Computed values

* orthorhombic Sr2Ru4Si2AsP (No. 38): rev-vdW-DF2 density of electronic states g(E) within roughly 0.4 eV on either side of the Fermi level 0.464 states/eV per atom, mixing energy relative to SrRu2SiP and SrRu2SiAs in the I4mm structure -0.033 meV per atom
* Fr2SrNb2O7 (C2/m): HSE calculated electronic band gap 3.16 eV
* orthorhombic Pd3Ag (No. 44): r²SCAN spectral extent of optical hyperbolicity 0.00 eV, average interband ε₂ between 800 and 2500 nm 38
* Ga6AsSb5 (Pmm2): GGA-PBEsol lowest zone-center optical phonon frequency (negative if imaginary) 42.76 cm^-1
* monoclinic Zn12HfTi23O60 (No. 8): r²SCAN magnetization M 0.00 μB per atom
* scheelite-type BaWO4 (No. 88), under 1.5 GPa: HSE calculated electronic band gap 6.34 eV
* tetragonal LaRuGe3 (No. 107): r²SCAN ħω_ph at 50% of cumulative ρ(77 K) 14 meV
* monoclinic Rb3CeBi2S6 (No. 12): r2SCAN+rVV10 Rb 4p orbital occupancy per atom 6.0, band center ε_4p − E_VBM of occupied Rb states -11.95 eV, Ce 5d orbital occupancy per atom 1.7, Ce 4f orbital occupancy per atom 1.2, band center ε_4f − E_VBM of occupied Ce states -0.27 eV, Bi 6s orbital occupancy per atom 2.0
* hexagonal Sr3PdAl3Si2 (No. 189): r²SCAN wavelength of the dip in reflectivity 440 nm, dip reflectivity R_dip 46 %
* K4MnCl6 (Im-3m): r2SCAN+U+rVV10 shear modulus of elasticity 10.3 GPa, Young's modulus of elasticity 25.2 GPa, Poisson's ratio 0.23, volumetric mass density 2.07 g/cm^3, bulk modulus (K) 15.5 GPa, universal anisotropy index A^U 0.08; vs experiment: K4MnCl6 (K4CdCl6 type, R-3c): density 2.31 g/cm³ (293 K, flotation)
* TlCdSb (Pnma), (010) surface, 7.4 Å film: vdW-DF-C09 calculated electronic band gap 0.17 eV
* tetragonal Ca3ZnO4 (No. 123), (111) surface, outermost layer CaO, subsurface ZnO, from the bulk band edges: r²SCAN conduction band minimum below the vacuum level 1.20 eV
* rhombohedral Cd3Sn2Se4Te (No. 160): PET-OMAD-S (machine-learned potential) formation energy per atom -0.41 eV/atom
* rhombohedral MgZrO3 (No. 161): AMSET without the carriers' screening of phonons (r2SCAN's bands fitted to HSE06's, with spin-orbit coupling) AMSET thermopower at 900 K for 10¹⁹ cm⁻³ hole doping 700 μV/K, Fröhlich scattering rate for holes in the pristine material at 900 K 836.0 per ps, relative contribution of polar optical phonons to hole scattering in the pure crystal at 900 K 90 %
* VZn2 (I4/mmm): r²SCAN elastic stiffness constant C11 216 GPa, elastic stiffness constant C12 30.0 GPa, elastic stiffness constant C13 82.4 GPa, elastic stiffness constant C33 184 GPa, elastic stiffness constant C44 98.3 GPa, elastic stiffness constant C66 13.0 GPa
* monoclinic Mg2ZnO3 (No. 9): rigid-ion Morse (force field) volume 12.0 A^3/atom
* tetragonal HfNi5Sb (No. 123): r²SCAN ρλ product along the least favorable axis 35.9 ×10⁻¹⁶ Ω m²
* monoclinic Rb3PuCl6 (No. 14): r2SCAN+rVV10 E_hull 35 meV per atom, cohesive energy per atom 3.80 eV/atom, volumetric mass density 3.49 g/cm^3, formation energy per atom including spin-orbit coupling -2.384 eV/atom
* rhombohedral Y2BiSb (No. 166), (10-11) surface, outermost layer half a layer of Sb, subsurface Y: r2SCAN+rVV10 surface energy per unit area 1.22 J m⁻²
* orthorhombic MgMn2V2O8 (No. 38): r2SCAN+U E_hull 67 meV per atom, volumetric mass density 3.74 g/cm^3
* rutile TiO2, (110) surface: r2SCAN+rVV10 surface semilocal IP 7.56 eV, CBM depth below vacuum (semi-local functional) 5.34 eV; vs experiment: surface ionisation energy 8 eV ((110) face); TiO2 (rutile, P42/mnm): surface electron affinity 3.9 eV (approximate)
* tetragonal FeNi15Zn4 (No. 123): r²SCAN zz component of the Fe electric-field-gradient tensor in its principal axis system 0.03 ×10²¹ V/m²
* tetragonal Pd3Al (No. 139): N12-SX (remark: doubtful: it includes the strain energy of another functional's geometry) total energy with respect to the Pm-3m structure 4.60 meV per atom
* tetragonal Zr2FeNiSb2 (No. 122): r2SCAN shifted to the HSE06 gap calculated blueshift of the absorption onset from the bandgap 0.76 eV, direct absorption onset at α = 10 μm⁻¹ 1.93 eV, optical absorption coefficient for vertical transitions at a wavelength of 589 nm 19 per μm, ideal solar cell efficiency for a 0.5 μm thick absorber with direct absorption only 13.3 %
* rhombohedral LuI3 (No. 148): r2SCAN+rVV10 electron mass m* in the basal (ab) plane 0.90 m₀, electron m* (∥ c) 42 m₀
* cubic BaAuGa (No. 198), (201) surface, outermost layer Au, subsurface Au and BaGa: r²SCAN surface energy per unit area 0.72 J m⁻²
* monoclinic Pb2MnPuO6 (No. 12): r2SCAN+U E_hull 95 meV per atom, volumetric mass density 9.41 g/cm^3, formation energy per atom including spin-orbit coupling -2.090 eV/atom
* monoclinic Cu3F8 (No. 14): r²SCAN elastic stiffness constant C11 36.0 GPa, elastic stiffness constant C12 28.9 GPa, elastic stiffness constant C13 55.3 GPa, elastic stiffness constant C22 61.8 GPa, elastic stiffness constant C23 50.3 GPa, elastic stiffness constant C33 144 GPa
* FeGa (Cmcm): LDA (remark: not the ground state) magnetization M 0.72 μB per atom
* CuAl2 on GaN(0001): r2SCAN with HSE06 band edges (remark: this method failed its lab check) electron Schottky barrier 0.66 eV, hole Schottky barrier 2.50 eV
* cubic Zr4CN3 (No. 221): r²SCAN elastic stiffness constant C11 538 GPa, elastic stiffness constant C12 116 GPa, elastic stiffness constant C44 149 GPa
* I4/mcm Hf2Si(101) on R-3c Al2O3(11-23), fit 2: r2SCAN+rVV10 (remark: this method failed a lab check: work of separation) work of separation 2.00 J m⁻²